monoclinic Bi2SrF8 (space group C2/m), electrons
functional: HSE06+SOC
(S²σ/τ)_max at T = 300 K: 13 ×10¹⁰ W/(m K² s)
(S²σ/τ)_max at T = 600 K: 18 ×10¹⁰ W/(m K² s)
(S²σ/τ)_max at T = 900 K: 21 ×10¹⁰ W/(m K² s)

tetragonal IrHf2B2 (space group P4/mbm)
functional: r²SCAN
B-site V_zz: -0.40 ×10²¹ V/m²

tetragonal InCuTe2 (space group I-42d), self-trapped hole
functional: r²SCAN+rVV10
remark: no self-trapped carrier was found
E_ST: 0.00 eV

α-Ti
functional: PBEsol, at 300 K with vibrations, on the crystal relaxed again in that
mean atomic volume: 16.9 Å³ per atom
experimental value: volume 17.64 Å³/atom (diffraction)

F-43m TiCoSb(110) on F-43m InAs(110)
functional: r²SCAN+rVV10
interfacial work of separation: 2.13 J/m^2
shortest distance across the interface: 2.34 Å
dipole-induced potential shift at the interface: -0.110 eV

orthorhombic V2C(100) (space group Pnma), terminated by V over C
functional: r²SCAN
direction-averaged surface stress (tensile positive): 2.0 N/m

tetragonal InAsS4 (space group I-4), holes
functional: r²SCAN+SOC
(S²σ/τ)_max at T = 300 K: 20 ×10¹⁰ W/(m K² s)
(S²σ/τ)_max at T = 600 K: 37 ×10¹⁰ W/(m K² s)
(S²σ/τ)_max at T = 900 K: 43 ×10¹⁰ W/(m K² s)

monoclinic HfTb3S6 (space group P2_1/m)
functional: r²SCAN+rVV10
ΔH_f: -2.26 eV per atom

trigonal ThAl2Ba3O8 (space group P-3m1)
functional: r²SCAN
r2SCAN E_g w/o SOC: 4.56 eV

cerussite (PbCO3) (space group Pnma)
functional: r²SCAN
remark: without LO-TO splitting
highest Γ-point phonon frequency: 1494 cm-1
experimental value: highest zone-centre phonon 1477 cm⁻¹ (298 K, Raman spectroscopy)

PbSnO3 (space group C2/m)
functional: r²SCAN+rVV10
median photon energy of the optical transitions: 6.852 eV
total-energy difference E − E_Fd-3m: -88.74 meV/atom

orthorhombic In3Zr3Hf2 (space group Immm)
functional: r²SCAN
worst-axis resistivity scaling figure of merit ρ_0 × λ: 26.3 ×10⁻¹⁶ Ω m²

tetragonal C9H8N4 (space group P4_2/n)
functional: r²SCAN+rVV10
electron DOS effective mass: 3.2 m_0
effective density of states in the conduction band at 300 K: 1.4e+20 per cm³
energy separation to the next conduction band: 0.00 eV
effective mass of a hole (m*_h): 11 m_0
m_h* (DOS): 18 m_0
valence-band effective DOS at 300 K: 1.9e+21 per cm³

orthorhombic VCe2RaO5 (space group Immm)
functional: r²SCAN+U
Ra-site V_zz: 28.5 ×10²¹ V/m²
asymmetry parameter η of the Ra EFG tensor: 0.66
V-site V_zz: -7.02 ×10²¹ V/m²
asymmetry parameter η of the V EFG tensor: 0.02
magnitude of the V quadrupole coupling constant: 8.82 MHz
highest V NQR frequency: 1.89 MHz

monoclinic SnPt5 (space group C2/m)
functional: r²SCAN
Fermi-level DOS projected onto Pt 5d orbitals (per eV per Pt atom): 0.88
Fermi-level DOS projected onto Sn 5s orbitals (per eV per Sn atom): 0.067
Fermi-level DOS projected onto Sn 5p orbitals (per eV per Sn atom): 0.17

trigonal ordered Hf0.5Ti1.5SnC3 (space group P3m1)
functional: r²SCAN
remark: without LO-TO splitting
highest Γ-point phonon frequency: 749 cm-1

largely disordered La3Pt in contact with ZrO2
functional: r²SCAN with HSE06 band edges
remark: a learned potential made the glass; doubtful
E_F − E_v at the interface: 4.348 eV

Ruddlesden–Popper Zr2Ba3O7, K dopant on a Ba site (KBa), site 4e at 0 0 0.19
functional: r²SCAN with HSE06 band edges
emission FWHM at 300 K for electron capture in charge state 0: 0.63 eV

CsUOBr4 (space group C2/m)
functional: r²SCAN+rVV10 shifted to the HSE06 gap
zero-frequency electronic refractive index: 1.90
ε_∞: 3.59
refractive index at a wavelength of 589 nm: 1.95
long-wavelength refractive-index anisotropy: 0.126
birefringence at 589 nm: 0.154
Abbe coefficient: 22

monoclinic Na2RbTe4 (space group C2/c)
functional: r²SCAN+rVV10
density of states at the Fermi level with spin-orbit coupling: 0.35 per eV per atom

tetragonal InMg2CuS4 (space group I-42m), In vacancy (VIn), in the growth that favours it most
functional: r²SCAN with HSE06 band edges
remark: further charges may be stable
formation energy in the +3 charge state with the Fermi level at the valence band maximum: 2.97 eV
formation energy in the +2 charge state with the Fermi level at the valence band maximum: 2.62 eV
formation energy in the +1 charge state with the Fermi level at the valence band maximum: 2.98 eV
formation energy in the -2 charge state with the Fermi level at the valence band maximum: 5.45 eV

tetragonal AlNa2BSe4 (space group I-4)
functional: r²SCAN
mean atomic volume: 22.9 Å³ per atom

orthorhombic Ba2Si (space group Pnma)
functional: r²SCAN
convex hull distance ΔE_hull: 0.0 meV/atom
cohesive energy: 3.36 eV per atom
volumetric mass density: 4.34 g/cc

BaAg2ZrF8 (space group P2/m)
functional: r²SCAN
r2SCAN E_g w/o SOC: 2.92 eV